Co5ZrSc4 (No. 123) | r²SCAN | log moment slope with log volume: 1.90 | hydrostatic bulk modulus: 107 GPa
CdHg2Ti (No. 123) | r²SCAN | log moment slope with log volume: 2.27 | hydrostatic bulk modulus: 78.0 GPa
Ta5Mo4Ni (P4/mmm) | r²SCAN | log moment slope with log volume: 4.20 | hydrostatic bulk modulus: 233 GPa
Mo3Mn3C (Fd-3m) | r²SCAN | log moment slope with log volume: 1.79 | hydrostatic bulk modulus: 181 GPa
GaZn2Y8 (No. 12) | r²SCAN | log moment slope with log volume: 2.15 | hydrostatic bulk modulus: 50.0 GPa
Ga2Ni3Mn (No. 164) | r²SCAN | log moment slope with log volume: 0.50 | hydrostatic bulk modulus: 168 GPa
Zn7Cu2Hf3 (No. 166) | r²SCAN | log moment slope with log volume: 0.33 | hydrostatic bulk modulus: 129 GPa
IrCo (No. 62) | r²SCAN | log moment slope with log volume: 1.65 | hydrostatic bulk modulus: 266 GPa
Sc2Ti2BiSb (I4mm) | r²SCAN | log moment slope with log volume: 2.73 | hydrostatic bulk modulus: 76.3 GPa
HfMn6GaGe5 (P6mm) | r²SCAN | log moment slope with log volume: 1.02 | hydrostatic bulk modulus: 143 GPa
MnY3Te (No. 11) | r2SCAN+rVV10 | log moment slope with log volume: 0.78 | hydrostatic bulk modulus: 57.1 GPa
AgPt4Pd (No. 123) | r²SCAN | log moment slope with log volume: 22.8 | hydrostatic bulk modulus: 212 GPa
Sc4Si2N (No. 139) | r²SCAN | log moment slope with log volume: 2.19 | hydrostatic bulk modulus: 107 GPa
Co6ScGe4 (No. 187) | r²SCAN | log moment slope with log volume: 4.34 | hydrostatic bulk modulus: 152 GPa
MnGe (No. 194) | r²SCAN | log moment slope with log volume: 0.73 | hydrostatic bulk modulus: 91.9 GPa; vs experiment: MnGe (cubic B20, P213): bulk modulus = 106 GPa (powder, neutron diffraction under pressure)
Cr6YGe6 (No. 38) | r²SCAN | log moment slope with log volume: 1.60 | hydrostatic bulk modulus: 78.1 GPa
Pt2Fe (No. 63) | r²SCAN | log moment slope with log volume: 0.52 | hydrostatic bulk modulus: 227 GPa
Hf3Mn2Zn (P4/mmm) | r²SCAN | log moment slope with log volume: 1.71 | hydrostatic bulk modulus: 92.0 GPa
FeGdO3 (No. 62) | r2SCAN+U | log moment slope with log volume: 0.06 | hydrostatic bulk modulus: 191 GPa; vs experiment: bulk modulus = 182.9 GPa (orthorhombic perovskite, single crystal, high-pressure single-crystal X-ray diffraction)
Zn3Co2Hf3 (No. 189) | r²SCAN | log moment slope with log volume: 4.15 | hydrostatic bulk modulus: 126 GPa
NiAuF (Cmc21) | r²SCAN | log moment slope with log volume: 0.17 | hydrostatic bulk modulus: 80.2 GPa
Mn2NbHf (No. 139) | r²SCAN | log moment slope with log volume: 0.75 | hydrostatic bulk modulus: 115 GPa
Ga2Pt4FeMn (No. 123) | r²SCAN | log moment slope with log volume: 0.39 | hydrostatic bulk modulus: 200 GPa
FeEr2C4 (No. 72) | r²SCAN (remark: 4f moments left out) | log moment slope with log volume: 3.29 | hydrostatic bulk modulus: 158 GPa